Simulation summary

r²SCAN and r²SCAN+rVV10 predicts that ZnCaBaAs₂ (Cmc2₁, No. 36) (remark: signs depend on the cell's orientation) has a r33^el of 0.41 pm/V, a r13^el of -0.12 pm/V, a r51^el of -0.12 pm/V, a r23^el of 0.17 pm/V and a r42^el of 0.17 pm/V.

r²SCAN+rVV10 gives the (11-20) surface of 1T-GeTe2 (P-3m1) a work function of 4.89 eV.

r2SCAN meta-GGA predicts that Al₉Co₃Y₂ (Cmcm, No. 63) has a free-carrier plasma frequency of 2.82 eV, a root-mean-square Fermi velocity of 3.41 ×10⁵ m/s, a ρ0λ product of 22.5 ×10⁻¹⁶ Ω m², a lowest free-carrier plasma energy of 1.96 eV, a maximum plasma energy ħω_p of 3.28 eV and a resistivity–mean free path product along the best axis of 16.8 ×10⁻¹⁶ Ω m².

HSE06 hybrid DFT predicts that F on O's site in BiPO4 (P21/m) (site 2e at 0.37 0.25 0.6) has a (−1/+1) transition level above the valence band of 4.03 eV and a (−1/+1) transition level below the conduction band of 1.26 eV.

r2SCAN meta-GGA gives Cr3GeN (P-4m2) a ρλ along the worst axis of 29.3 ×10⁻¹⁶ Ω m².

MACE-MPA-0 (machine-learned potential) predicts that Cu₈Ag (P3̄1m, No. 162) has a ΔEf of 0.05 eV atom⁻¹.

r2SCAN meta-GGA predicts that PaCr₂AgO₈ (I4̄m2, No. 119) has a mh* (ab plane) of 3.0 m_0 and a c-axis hole mass mh,c of 2.3 m_0.

r2SCAN meta-GGA predicts that HfTi5N4 (C2/m) has a R at λ = 450 nm of 49 %, a R at λ = 550 nm of 54 %, a R at λ = 633 nm of 57 % and a R at λ = 650 nm of 58 %.

r2SCAN meta-GGA gives Ni₃Fe (I4/mmm, No. 139) a site-resolved magnetic moment (Fe) of 3.12 μ_B. Measurements on Ni3Fe (Pm-3m) find an ordered moment of 2.75 μB (for Fe, neutron diffraction).

r²SCAN+U gives MoVFeO₇ (P1̄, No. 2) a vibrational contribution to the free energy at 50 K of 73 meV/atom, a vibrational contribution to the free energy at 100 K of 71 meV/atom, a vibrational contribution to the free energy at 200 K of 61 meV/atom, a vibrational contribution to the free energy at 298 K of 43 meV/atom, a vibrational contribution to the free energy at 600 K of -46 meV/atom and a vibrational contribution to the free energy at 1000 K of -218 meV/atom.

HSE12s predicts that Cu₂MgCaP₂ (P3̄m1, No. 164) (remark: doubtful) has a theoretical Eg^dir of 1.558 eV.

r²SCAN+rVV10 gives Na3SmEr2Te6 (C2/m) an effective mass of electrons of 0.45 m_0.

r²SCAN+rVV10 gives the (001) surface plane of CdHg₂MgTe₄ (I4̄2m, No. 121) (terminated by a half layer of Hg, with 2 Te beneath) a specific surface energy of 0.24 J/m^2.

HSE06 hybrid DFT predicts that PdK₂C₂ (P3̄m1, No. 164) has a theoretical energy gap of 2.27 eV. In experiments on it, the optical gap is 2.55 eV (at the absorption edge's inflection point, at an unstated temperature, by diffuse reflectance, on a powder).

DFT (PBEsol) predicts that MgZn4SSe4 (I-4m2) (-2% uniaxial strain along [001]) has an average volume per atom of 22.3 Å^3/atom.

r2SCAN meta-GGA gives Ru₄Hf₃Mg (P4/mmm, No. 123) a R at λ = 450 nm of 45 %, a R at λ = 550 nm of 47 %, a R at λ = 633 nm of 50 % and a R at λ = 650 nm of 49 %.

TPSS gives Zn₄Ag₃Mn (P4/mmm, No. 123) an electronic density of states near the Fermi level (within about 0.2 eV) of 0.354 states/eV per atom, a spin polarization ratio near the Fermi energy of -17.01 % and a max. atomic spin moment ms of 2.963 μ_B.

r²SCAN+U+rVV10 shifted to the HSE06 gap predicts that FeK₂Cl₄ (P2₁, No. 4) has an E_onset (direct absorption, α = 1/μm) of 4.02 eV, a theoretical optical absorption onset relative to Eg of 0.32 eV, an E_onset (direct absorption, α = 10/μm) of 5.63 eV, an absorption coefficient at 589 nm from direct transitions of 0.00 per μm and a η_max of an ideal 0.5 μm thick solar cell (direct transitions only) of 0.1 %.

r²SCAN+SOC predicts that conduction-band electrons in AgTlS (Pnma, No. 62) (remark: The undoped crystal's own electrons and holes change the coefficient by 10 μV/K or more up to 10¹⁸ per cm³ at 600 K and up to 10¹⁹ at 900 K, and the second set's often at heavier doping and lower temperature too. Those values hang on the gap, and on giving electrons and holes the same relaxation time. r2SCAN usually makes a gap too narrow. HSE06 gives these bands a gap of 0.98 eV) has a maximum S²σ/τ at 300 K for abs(S) ≥ 100 μV/K of 3.7 ×10¹⁰ W/(m K² s), a maximum S²σ/τ at 600 K for abs(S) ≥ 100 μV/K of 9.0 ×10¹⁰ W/(m K² s) and a maximum S²σ/τ at 900 K for abs(S) ≥ 100 μV/K of 41 ×10¹⁰ W/(m K² s).

r²SCAN+U predicts that V₃CrO₆ (P1, No. 1) (remark: the magnetic order is undecided) has a largest atom-resolved magnetic moment of 2.38 μ_B and a magnetic polarization J of 0.00 T.

r²SCAN+rVV10 predicts that C₁₇H₁₄FIO₂S (P1̄, No. 2) has a conduction-band effective mass at 8° from the a axis of 11 m_0, an effective mass of electrons at an angle of 20° to [11̄0] of 16 m_0 and a me* (12° from c*) of 34 m_0.

r²SCAN+rVV10 gives RbPdTe (C2/m) a Fermi-level density of states g(EF) in the presence of SOC of 0.33 per eV per atom.

r2SCAN meta-GGA gives HgCuAgSiS₄ (I4̄, No. 82) a splitting of the top two valence bands of 0.00 eV.

r2SCAN meta-GGA predicts that NiGe on ZnSe(001) has an interface energy E_int of 1.27 J/m^2.